DFT results

YTaN2O (P3221); HSEsol; theoretical smallest direct gap 2.889 eV [measured: YTaN2O (alloy, Pnma): band gap = 2.1 eV (diffuse reflectance)]
intermetallic AuInGa2 (P2_1/m, #11); DFT (r2SCAN); unscreened plasma energy of free electrons 7.03 eV; least unscreened plasma energy over polarisations 5.87 eV; lowest plasmon 12.56 eV; plasmonic quality −ε1/ε2 at 633 nm 0.76; sunlight absorbed by an opaque piece 22 %; daylight through a 10 nm film 11 %